First-principles data

We ran rVV10 on Cu2RbS4V (Ama2) and found that its calculated band gap is 1.04 eV. Experiment gives it a band gap of 1.45 eV (optical measurement).
When NiPd2Sb2 (Ibam) is calculated with r²SCAN (remark: metallic, and in good metals electrons carry most of the heat), the bulk over shear modulus is 2.93, the longitudinal sound speed is 4.19 km/s, the transverse sound speed is 2.03 km/s, the mean sound speed is 2.28 km/s, the Debye temperature is 260 K and the minimum lattice thermal conductivity is 0.67 W/(m K).